Task: estimate the isotropic Eliashberg theory in r²SCAN result for tetragonal scandium titanium nitride ScTi4N5 [#139] (spin-orbit: if heavy).
Answer: superconducting critical temperature Tc from the isotropic Eliashberg equations 11.7 K

Task: estimate the isotropic Eliashberg theory in r²SCAN result for Zr6ON5 [C2/m].
Answer: superconducting critical temperature Tc from the isotropic Eliashberg equations 19.2 K

Task: estimate the isotropic Eliashberg theory in r²SCAN result for monoclinic Zr-Mo compound Zr5Mo [#12] (spin-orbit: if heavy).
Answer: superconducting critical temperature Tc from the isotropic Eliashberg equations 8.4 K

Q: What does isotropic Eliashberg theory in PBEsol give for tetragonal molybdenum boride Mo2B [#87]?
A: The superconducting critical temperature Tc from the isotropic Eliashberg equations is 9.4 K.
In experiments on Mo2B (I4/mcm), the superconducting temperature is 4.74 K.

Q: What does isotropic Eliashberg theory in r²SCAN give for rhombohedral lithium magnesium boride LiMgB3 [#166] (spin-orbit: if heavy)?
A: The superconducting critical temperature Tc from the isotropic Eliashberg equations is 12.9 K.

Q: What does isotropic Eliashberg theory in r²SCAN give for Heusler ScCu2In [Fm-3m]?
A: The superconducting critical temperature Tc from the isotropic Eliashberg equations is 0.0 K.

Q: What does isotropic Eliashberg theory in r²SCAN give for NbGe2 [Pnma]?
A: The superconducting critical temperature Tc from the isotropic Eliashberg equations is 3.5 K.
Experiment gives NbGe2 (P6222) a superconducting temperature of 2 K (roughly, by heat capacity, on a single crystal).

Q: What does isotropic Eliashberg theory in PBEsol give for Th3PaC4 [Cmmm]?
A: The superconducting critical temperature Tc from the isotropic Eliashberg equations is 16.1 K.